compound	space group	system	expt.	method	volume per atom [Å^3/atom]
tin zinc oxide Sn2ZnO3	#164	-	-	r²SCAN	13.8
rutile-type iridium(IV) oxide	-	+2.4% isotropic strain within the (001) plane	unstrained IrO2 (P42/mnm): volume 10.68 Å³/atom (diffraction)	MACE-MPA-0 (machine-learned potential)	11.4